r2SCAN with HSE06 band edges run on Ge7Si9 in Pm, N on Ge's site, site 1b at 0.38 0.5 1.0 finished: transition level above valence band (0/-1) = 0.56 eV, transition level below conduction band (0/-1) = 0.43 eV
r2SCAN+D3(BJ) run on MgS in P6₃mc, (101̄0)-oriented surface, film thickness 6.9 Å finished: surface electron affinity = 3.54 eV
r2SCAN+U+rVV10 run on Li₃MoBr₈ in P2 finished: volume = 25.6 Å³ per atom
BLYP run on Mg₂Pt₂Si₃ in C2/m finished: density of states within about 0.2 eV of the Fermi level = 0.286 states/eV per atom
r2SCAN run on Y₂Ni₃ in Fdd2 finished: interband ε2 (3 eV) = 14, interband ε2 (5 eV) = 5.7
PBEsol run on MnCo₃Ga₄ in P4/mmm, +3% strain along [001], no Poisson relaxation finished: lowest optical phonon at the zone centre (negative if imaginary) = 84.73 cm⁻¹
r2SCAN run on BaAg₂Sn₂ in C2/m finished: reflectance (450 nm) = 50 %, reflectance (550 nm) = 44 %, reflectance (633 nm) = 44 %, reflectance (650 nm) = 43 %
r2SCAN run on Ag₂TeO₄ in Pbam finished: interband onset = 0.85 eV, sunlight absorbed by an opaque piece = 83 %, daylight through a 10 nm film = 82 %, width of hyperbolic range = 0.00 eV, mean interband ε2 from 800 to 2500 nm = 1.2
HSE06 run on Zn₄GeO₆ in R3 finished: calculated band gap = 3.02 eV
r2SCAN run on CaMgTi₂O₆ in R3 finished: powder d = 1.50 pm/V, largest d with pump and harmonic polarised alike = 2.79 pm/V, Miller ratio = 0.038 pm/V
r2SCAN run on Ca₂PdSi₂ in C2/m finished: elastic constant (C46) = 6.1 GPa
r2SCAN run on BaPdV₂O₈ in P3̄ finished: field gradient Vzz (Ba) = -4.01 ×10²¹ V/m², field gradient's asymmetry (Ba) = 0.00, quadrupole coupling size (Ba) = 22.9 MHz, highest NQR line (Ba) = 11.4 MHz, field gradient Vzz (V) = 1.44 ×10²¹ V/m², field gradient's asymmetry (V) = 0.00
r2SCAN+rVV10 run on Bi₆SnTe₁₀ in R3̄m finished: energy above hull = 0.0 meV/atom, cohesive energy = 2.85 eV/atom, density = 7.48 g/cm³, formation energy with spin-orbit coupling = -0.204 eV/atom [measured: formation enthalpy = -338.6 kJ/mol (298 K, EMF)]
r2SCAN+rVV10 run on NbBrCl4 in P-1, (111) surface finished: surface energy = 0.15 J/m²
r2SCAN+U run on Mg₈Mo₁₆O₃₁N in Cm finished: formation energy = -2.17 eV per atom
HSE06 run on VRh in Pmma, using the CrRh cell parameters finished: lowest optical phonon at the zone centre (negative if imaginary) = -89.33 cm⁻¹
r2SCAN+U+rVV10 shifted to the HSE06 gap run on KCaCrBr6 in P-31c finished: refractive index at 589 nm (across c) = 1.90, refractive index at 589 nm (along c) = 1.88
r2SCAN run on ScRuMoO6 in P42nm finished: largest atomic moment = 0.70 μB, magnetisation = 0.11 T, size of the spin polarisation at Fermi level = 100 %, lead of parallel spins over the best other order = 24 meV per magnetic atom
r2SCAN run on BaSr2TcO6 in Pc finished: volume = 15.1 Å³ per atom
r2SCAN run on YRh in Cmcm finished: volume = 21.1 Å³ per atom [measured: YRh (Pm-3m): volume = 19.77 Å³/atom (diffraction)]
r2SCAN run on ordered Hf₀.₇₅Zr₂.₂₅O in R32 finished: shear modulus = 70.3 GPa, Young's modulus = 182 GPa, Poisson ratio = 0.29, density = 8.30 g/cm³, hydrostatic bulk modulus = 145 GPa, universal anisotropy index = 0.33
r2SCAN run on Gd3SbO3 in C2/m finished: bulk modulus = 101 GPa
MEAM (force field) run on MnCo₃ in P6̄m2 finished: bulk modulus = 184 GPa
r2SCAN run on CoIrTe6 in R-3, 193Ir Mössbauer spectrum finished: isomer shift against Ir metal (Ir) = -0.60 mm/s
r2SCAN run on Rb₄PdO₄ in C2/m finished: site moments (Pd) = 0.66 μB
r2SCAN run on Ca₄N₂HBr in R3̄m finished: electron density of states mass = 2.1 m_e, effective density of conduction states at 300 K = 7.5e+19 per cm³, distance to the next conduction band = 0.28 eV, hole mass = 6.8 m_e, hole density of states mass = 25 m_e, effective density of valence states at 300 K = 3.1e+21 per cm³
PBEsol+DMFT at 600 K with no 4f levels on trivalent Ce, paramagnetic run on Ce₂MnN₃ in Immm, double counting: following, bands: pbesol, kelvin: 600 finished: paramagnet's gap by DMFT = 0.0 eV, lasting local moment by DMFT = 3.62 μB, instantaneous local moment by DMFT = 3.78 μB
r2SCAN+rVV10 run on C10H10Cl2N2OS in P-1 finished: formation energy = -0.18 eV per atom
PBEsol run on Zr₈In₄Cd₃Ga in I4/mmm, -1.5% uniaxial deformation along [001] finished: volume = 20.6 Å³ per atom
r2SCAN+rVV10 run on film of orthorhombic dinickel silicide (001) on tetragonal Cu₂ZnSiTe₄(001) (remark: this method failed a lab check: work of separation) finished: work of separation = 1.40 J/m²
HSE06 run on BaMg₂PtAu in I4mm finished: density of states within about 0.4 eV of the Fermi level = 0.351 states/eV per atom
r2SCAN run on ScPt₉Sn₂ in P4/mmm (remark: metallic, and in good metals electrons carry most of the heat) finished: bulk over shear modulus = 2.93, longitudinal sound speed = 4.28 km/s, transverse sound speed = 2.07 km/s, mean sound speed = 2.33 km/s, Debye temperature = 275 K, minimum lattice thermal conductivity = 0.74 W/(m K)